Compound & Space group & System & Functional & Remark & Result & lab value \\
\hline
hexagonal Tl₃(CO₃)F & P6₃/m & - & HSE & - & calculated smallest direct gap 4.00 eV; calculated E_gap with SO coupling 3.43 eV & - \\
franklinite (ZnFe₂O₄) & - & - & HSE & - & calculated smallest direct gap 3.28 eV & smallest direct gap = 2.3 eV (spinel, optical) \\
CsPbBSe3 & Pnma & no spin & r²SCAN+rVV10 & - & calculated smallest direct gap 2.01 eV & - \\
monoclinic SrPb₂O₂Br₂ & C2/m & - & HSE & - & calculated smallest direct gap 3.41 eV; calculated E_gap with SO coupling 3.27 eV; calculated SOC-corrected minimum direct gap 3.29 eV & - \\
C9H7NO2 & P21 & - & HSE & - & calculated smallest direct gap 3.67 eV; calculated E_gap with SO coupling 3.67 eV & - \\
monoclinic YTaO₄ & P2₁/c & - & r²SCAN & - & calculated smallest direct gap 3.27 eV; calculated E_gap with SO coupling 3.25 eV & YTaO4 (C2/c): band gap = 5.0 eV (transmittance); YTaO4 (phase not stated): optical gap = 5.0 eV (luminescence excitation spectrum) \\
tetragonal Na₂NpTiO₆ & P4mm & - & HSE & - & calculated smallest direct gap 3.47 eV & - \\
SrAg2PdCl6 & P1 & - & HSE & - & calculated smallest direct gap 2.54 eV; calculated E_gap with SO coupling 2.44 eV & - \\
tetragonal NaBrF₄ & I4̄ & - & HSE & - & calculated smallest direct gap 5.15 eV; calculated E_gap with SO coupling 5.08 eV & - \\
ZnMnO2 & Pna21 & - & r²SCAN+U & - & calculated smallest direct gap 1.21 eV & - \\
rhombohedral ZnPdF₆ & R3̄ & - & HSE & - & calculated smallest direct gap 3.79 eV & - \\
tetragonal ordered Cs₀.₂₅Na₀.₇₅Li₃GeO₄ & I4/m & - & HSE & - & calculated smallest direct gap 5.84 eV; calculated E_gap with SO coupling 5.78 eV & - \\
Ra4AmO5 & I4 & - & HSE & - & calculated smallest direct gap 0.63 eV & - \\
monoclinic Rb₃Co₂PaO₆ & C2/m & - & HSE & - & calculated smallest direct gap 3.98 eV; calculated E_gap with SO coupling 3.84 eV & - \\
monoclinic SrS₃O₉ & P2₁ & - & HSE & - & calculated smallest direct gap 5.09 eV; calculated E_gap with SO coupling 5.01 eV & - \\
monoclinic Ba₂(C₂HO₄)₂(C₂O₄)·2H₂O & P2₁/c & - & HSE & - & calculated smallest direct gap 4.71 eV; calculated E_gap with SO coupling 4.57 eV & - \\
bøgvadite (Na₂Ba₂SrAl₄F₂₀) & - & - & HSE & - & calculated smallest direct gap 9.65 eV; calculated E_gap with SO coupling 9.64 eV & - \\
rhombohedral SrBi₂PtO₆ & R3 & - & HSE & - & calculated smallest direct gap 2.62 eV; calculated E_gap with SO coupling 2.31 eV; calculated SOC-corrected minimum direct gap 2.38 eV & - \\
cubic Fr₂TcCl₆ & Fm3̄m & - & HSE & - & calculated smallest direct gap 3.34 eV & - \\
AcRe2O8Br & C2/m & - & HSE & - & calculated smallest direct gap 3.89 eV; calculated E_gap with SO coupling 3.64 eV; calculated SOC-corrected minimum direct gap 3.68 eV & - \\
Tl2AgScCl6 & R-3 & - & r²SCAN+rVV10 & - & calculated smallest direct gap 3.43 eV; calculated E_gap with SO coupling 3.28 eV & - \\
triclinic Er₂Te₄SO₁₄ & P1̄ & - & HSE & 4f levels left out & calculated smallest direct gap 4.93 eV; calculated E_gap with SO coupling 4.84 eV; calculated SOC-corrected minimum direct gap 4.89 eV & - \\
Rb2Mg3O4 & C2/c & - & HSE & - & calculated smallest direct gap 4.63 eV; calculated E_gap with SO coupling 4.60 eV & - \\
tetragonal Ga₄Zr₃O₁₂ & P4/nbm & - & HSE & - & calculated smallest direct gap 5.25 eV; calculated E_gap with SO coupling 5.25 eV & - \\